Crystal & Space group & Case & Functional & Remark & Highest zone-center phonon [cm-1] & experiment \\
\hline
Sc2Au2Sn & P4/mbm & - & r2SCAN & has imaginary modes; without LO-TO splitting & 247 & - \\
Mg$_4$P$_6$N$_{12}$Se & I$\bar{4}$3m, no. 217 & - & r2SCAN & without LO-TO splitting & 1170 & - \\
KBiSn$_2$O$_6$ & P4mm, no. 99 & - & r2SCAN & without LO-TO splitting & 758 & - \\
Ta$_8$Cd & I4/mmm, no. 139 & - & PET-OMAD-S (machine-learned potential) & without LO-TO splitting & 169 & - \\
KIn$_3$As$_2$Te$_2$ & P$\bar{4}$m2, no. 115 & - & PBEsol & without LO-TO splitting & 214 & - \\
Ru$_2$CuPtO$_8$ & Immm, no. 71 & -1.5% isotropic strain within the (100) plane & PET-OMat-S (machine-learned potential) & without LO-TO splitting & 732 & - \\
Ba3NiNb2O9 & P-3m1 & - & CHGNet 0.3.0 (machine-learned potential) & without LO-TO splitting & 732 & - \\
Bi$_2$Sn$_4$Se$_7$ & C2/m, no. 12 & - & r²SCAN+rVV10 & without LO-TO splitting & 155 & - \\
GaCr$_3$VTe$_8$ & R3m, no. 160 & - & r²SCAN+rVV10 & without LO-TO splitting & 241 & - \\
manganese molybdate & I$\bar{4}$, no. 82 & - & r²SCAN+U+rVV10 & without LO-TO splitting & 970 & MnMoO4 (C2/m): highest zone-centre phonon 944 cm⁻¹ (powder, Raman spectroscopy) \\
CdHg3Te4 & Amm2 & +3.6% shear strain between [001] and [100] & PET-MAD-S 1.6 (machine-learned potential) & without LO-TO splitting & 141 & - \\
ScCo$_3$B$_2$ & P6/mmm, no. 191 & under uniaxial strain of +3% in the [11$\bar{2}$0] direction, other dimensions fixed & PBEsol & without LO-TO splitting & 657 & - \\
Sb$_3$AlNAs$_3$ & Cm, no. 8 & - & SOGGA & without LO-TO splitting & 663 & - \\
PdSiS$_4$ & C2/m, no. 12 & - & r²SCAN+D3(BJ) & without LO-TO splitting & 456 & - \\
MgSnCl$_6$ & R$\bar{3}$, no. 148 & - & PBEsol & without LO-TO splitting & 301 & - \\
HfTiNbN$_3$ & I4mm, no. 107 & at 3 GPa & SevenNet-0 (machine-learned potential) & without LO-TO splitting & 637 & - \\
Cd3SSeTe & Cm & - & Stillinger-Weber (force field) & without LO-TO splitting & 354 & - \\
Ge6S5Se & P-3m1 & - & MACE-MPA-0 (machine-learned potential) & without LO-TO splitting & 237 & - \\
LaPdSb & F$\bar{4}$3m, no. 216 & - & PET-OMat-S (machine-learned potential) & without LO-TO splitting & 139 & - \\
Sc$_2$HfAs$_3$ & I4/mmm, no. 139 & - & PET-OMat-S (machine-learned potential) & without LO-TO splitting & 244 & - \\
sodium trititanate & P2$_1$/m, no. 11 & - & LDA & without LO-TO splitting & 913 & - \\
Cs$_2$BiOF$_5$ & I4mm, no. 107 & - & HSE06 & without LO-TO splitting & 700 & - \\
Zr$_2$Rh$_2$GaAl & P$\bar{6}$m2, no. 187 & - & PBEsol & without LO-TO splitting & 324 & - \\
RuIrO4 & Cmmm & - & r2SCAN & without LO-TO splitting & 714 & - \\
PbTe & P63/mmc & - & r²SCAN+rVV10 & without LO-TO splitting & 110 & PbTe (Fm-3m): highest zone-centre phonon 31.7 cm⁻¹ (a transverse optical mode, at 300 K) \\
Rb$_5$AuO$_2$Te & P4/mmm, no. 123 & lattice fixed to that of Rb$_5$AgO$_2$Te & SevenNet-l3i5 (machine-learned potential) & without LO-TO splitting & 534 & - \\
CdHgZn$_2$S$_4$ & P$\bar{4}$2m, no. 111 & strained +5.4% in shear between [110] and [001] & PBEsol & without LO-TO splitting & 304 & - \\
Sr$_2$FePbO$_6$ & I4/m, no. 87 & - & PBEsol & not the ground state; without LO-TO splitting & 557 & - \\
RbHBrI & Pm, no. 6 & lattice fixed to that of CsHBrI & r2SCAN & without LO-TO splitting & 1104 & - \\
Ca$_7$As$_3$O$_2$ & I4/mmm, no. 139 & - & HISS & without LO-TO splitting & 401 & - \\
Cr$_2$MoRh$_9$ & P$\bar{3}$m1, no. 164 & - & r2SCAN & without LO-TO splitting & 253 & - \\
ScAu$_4$ & I4/m, no. 87 & ε_[110] = +0.8%, uniaxial & PET-OMat-S (machine-learned potential) & without LO-TO splitting & 204 & - \\